Calculations on CoIn2Cu (space group P4/mmm) with SevenNet-0 (machine-learned potential) (remark: not the ground state) yield an atomic volume of 16 Å³/atom.

Calculations on defect chalcopyrite CdIn2Te4 (space group I-4) (at 2 GPa) with DFT (PBEsol) yield an atomic volume of 32 Å³/atom. In the lab, CdIn2Te4 (I-4) at ambient pressure shows a volume of 34.10 Å³/atom (diffraction).